crystal; symmetry; system; theory; remark; result; experimental value
cubic K2S(110) with a tetragonal CuInSe2(101) overlayer; -; -; r²SCAN+rVV10; -; "work per unit area to separate the interface into two free surfaces 0.625 J/m2; shortest interatomic distance across the interface 2.48 angstrom; interface dipole Δ 2.36 eV"; -
Pt3PdIr4; #139; at the lattice parameters of Co4PdPt3; HSEsol; doubtful: it relaxed to a cell whose proportions differ from the given one's by over 8%; electronic DOS in a window of about ±0.2 eV centered on the Fermi energy 0.721 states/eV per atom; -
Rh6Ce2P; #225; -; r2SCAN meta-GGA; -; "Ce 5d contribution to N(EF) in states per eV per Ce atom 0.10; Ce 4f contribution to N(EF) in states per eV per Ce atom 0.40; Rh 4d contribution to N(EF) in states per eV per Rh atom 0.75; P 3p contribution to N(EF) in states per eV per P atom 0.099"; -
CaNi2(PO4)2; R-3; -; r²SCAN+U; -; "band-gap shift per unit pressure 8.5 meV/GPa; calculated band gap volume deformation potential -0.68 eV; calculated slope of the minimum direct gap vs. ln(V/V0) -0.68 eV; d(log moment)/d(log volume) 0.02; bulk modulus B 80.6 GPa"; -
InGaSbAs; P4/nmm; -; HSE06 hybrid DFT; doubtful; electronic DOS in a window of about ±0.4 eV centered on the Fermi energy 0.327 states/eV per atom; -
C15 V2Hf; #227; -; AM05; -; bulk modulus 154 GPa; bulk modulus = 117 GPa (sound velocity)
Zn2Cd4Se2Te3S; #1; -; HSE06 hybrid DFT; -; mean interatomic distance between sulfur and its 4 nearest neighbouring atoms 2.527 angstrom; -
Zn3Sb4O6F6; #217; -; r2SCAN meta-GGA; -; "Pugh's ductility index (B/G) 2.73; longitudinal speed of sound 4.71 km s⁻¹; shear-wave speed cs 2.34 km s⁻¹; average sound speed v_avg 2.63 km s⁻¹; T_Debye 322 K; κL,min 0.89 W/(m K)"; -
Nb4B2SnAs; #187; (11-20) surface, slab thickness = 5.0 Å; HSE06 hybrid DFT; doubtful: it includes the strain energy of another functional's geometry; γ_surf 2.64 J/m2; -
AgNi5Sc6; #65; -; r2SCAN meta-GGA; -; "Sc 3d orbital occupancy per atom 1.9; centre of gravity of the occupied Sc 3d states with respect to the Fermi energy -2.10 eV; Ni 3d orbital occupancy per atom 8.9; centre of gravity of the occupied Ni 3d states with respect to the Fermi energy -2.05 eV; Ag 4d orbital occupancy per atom 9.7; centre of gravity of the occupied Ag 4d states with respect to the Fermi energy -5.86 eV"; -
PtNiSr2O6; #12; -; r²SCAN+U; -; "saturation magnetisation μ_0M_s 0.38 T; spin polarization P at the Fermi energy -100 %"; -
Al3In2P2As3; #8; substitutional Si on the P site (SiP) (next to 4 Al), 1 out of 6; LAK; -; "calculated max. energy gap near EF 1.595 eV; calculated ε(lowest unoccupied) − ε(highest occupied) 0.000 eV"; -
cubic NaClO3; -; -; revPBE; -; lattice parameter a 6.906 angstrom; a = 6.576 Å (single crystal, 298.2 K, X-ray diffraction)
ZnO; -; +2.4% (10-10) biaxial strain, out-of-plane dimension fixed; HSE06 hybrid DFT; -; "calculated minimum vertical band gap 2.353 eV; strain energy 13.18 meV per atom; average in-plane stress (σxx + σyy)/2 (tensile > 0) 7.027 GPa"; unstrained ZnO (P63mc): band gap = 3.4 eV (298 K)
MnBa2B6O12; #148; -; HSE06 hybrid DFT; -; calculated electronic band gap 5.12 eV; -
Sr3B2S6; C2/c; Be on B's site; r²SCAN with HSE06 band edges; -; "(0/-) defect level above the top of the valence band 0.90 eV; (0/-) defect level below the bottom of the conduction band 2.40 eV"; -
ZnK2Cl4; #33; (010) surface, K-terminated, with 2 Cl beneath; r²SCAN+rVV10; -; γ_surf 0.17 J/m2; -
Au3Ba4; #12; -; r2SCAN meta-GGA; metallic, and in good metals electrons carry most of the heat; "Pugh's ductility index (B/G) 2.42; longitudinal speed of sound 2.26 km s⁻¹; shear-wave speed cs 1.16 km s⁻¹; average sound speed v_avg 1.30 km s⁻¹; T_Debye 111 K; κL,min 0.21 W/(m K)"; -
Al2Cu4Zr3; #12; (110) surface, slab thickness = 7.6 Å; r2SCAN meta-GGA; -; γ_surf 1.90 J/m2; -
MnCuAs; #129; -; r2SCAN meta-GGA; "not the ground state; doubtful: it relaxed to a cell whose proportions differ from the given one's by over 8%"; lowest zone-center optical phonon frequency (negative if imaginary) 75.25 cm^-1; -
AlBa2GeP; #11; -; r²SCAN+rVV10; -; "root-mean-square displacement of Ba along one axis at 298 K 0.119 angstrom; root-mean-square displacement of Al along one axis at 298 K 0.112 angstrom; root-mean-square displacement of Ge along one axis at 298 K 0.120 angstrom; root-mean-square displacement of P along one axis at 298 K 0.111 angstrom"; -
Zn5Mg12Ca; #71; -; r2SCAN meta-GGA; -; "CIE L* 92; CIE a* 0.00; b* (CIELAB color) 0.00; CIE 1976 a,b chroma 0.00"; -
Ba2SbAs2; P4/mbm; -; r²SCAN+rVV10; -; "volume-specific absorption cross-section σ_abs/V of a small sphere in H₂O (400–700 nm) 17 μm²/μm³; volume-specific absorption cross-section σ_abs/V of a small sphere in H₂O (700–1350 nm) 5.5 μm²/μm³"; -
ordered CaTe0.5Se0.5; #166; -; r²SCAN+rVV10; -; "root-mean-square displacement of Ca along one axis at 298 K 0.102 angstrom; root-mean-square displacement of Te along one axis at 298 K 0.094 angstrom; root-mean-square displacement of Se along one axis at 298 K 0.095 angstrom"; -